Task: estimate the r²SCAN result for Ca2Pt3CuSi4 (space group P-4m2).
Answer: mean Bader basin volume V_Bader of Ca 12.8 Å3, mean Bader basin volume V_Bader of Pt 25.8 Å3, mean Bader basin volume V_Bader of Cu 14.6 Å3 and mean Bader basin volume V_Bader of Si 13.4 Å3

Task: estimate the r²SCAN+rVV10 result for BiS2 (space group C2/m).
Answer: atomic volume 27 A^3/atom

Task: estimate the HSE06 with spin–orbit coupling result for mobile holes (h⁺) in AlSiO3 (space group #162).
Answer: peak τ-scaled power factor σS²/τ at 300 K 6.0 ×10¹⁰ W/(m K² s), peak τ-scaled power factor σS²/τ at 600 K 23 ×10¹⁰ W/(m K² s) and peak τ-scaled power factor σS²/τ at 900 K 42 ×10¹⁰ W/(m K² s)

Task: estimate the r²SCAN result for AgMnSeF2 (space group #123).
Answer: G 34.0 GPa, Young's modulus (Y) 88.2 GPa, Poisson's ratio ν 0.30, mass per unit volume 5.65 g/cm^3, bulk modulus 59.9 GPa and elastic anisotropy index Aᵁ 2.3

In the lab, Rb2ZrCl6 (Fm-3m) shows a volume of 29.29 Å³/atom (diffraction).
Task: estimate the r²SCAN+D3(BJ)-ATM result for rubidium hexachlorozirconate (Rb2ZrCl6) (space group #148).
Answer: atomic volume 29 A^3/atom

Task: estimate the r²SCAN+rVV10 result for C5H6IN3O2 (space group #19).
Answer: H–N nearest-neighbor distance 1.01 angstrom, C–H nearest-neighbor distance 1.08 angstrom, O–N nearest-neighbor distance 1.23 angstrom, C–N nearest-neighbor distance 1.32 angstrom, minimum C–C interatomic distance 1.37 angstrom and H–I nearest-neighbor distance 2.45 angstrom

Q: What does SevenNet-0 (machine-learned potential) give for HfTaSi2C4 (space group #156)?
A: The lowest zone-center optical phonon frequency (negative if imaginary) is 52.49 cm⁻¹.

Task: estimate the HSEsol result for HgBeS2 (space group I-42d).
Answer: calculated energy band gap 2.5 eV

Task: estimate the r²SCAN+U result for BaCuCr2O8 (space group #2).
Answer: T_Curie 1.7 K, T_ord (mean field) 4.3 K, θCW 4.3 K, magnon bandwidth W 4.6 meV, stiffness constant D in the magnon dispersion E = Dq² 2.3 meV Å² and exchange stiffness constant Aex 0.01 pJ/m

Task: estimate the SG4 result for the (11-20) surface of BaAuSn (space group P-6m2) (12.2 Å film) (remark: doubtful: it includes the strain energy of another functional's geometry).
Answer: E_surf 0.8 J m-2

Task: estimate the r²SCAN result for Ba3BiZr2O9 (space group P-3m1).
Answer: net magnetization 0.1 μB per atom

Q: What does HSE give for antiperovskite Ca3AuN (+2.4% [001] uniaxial strain)?
A: The lowest zone-center optical phonon frequency (negative if imaginary) is 64.42 cm⁻¹.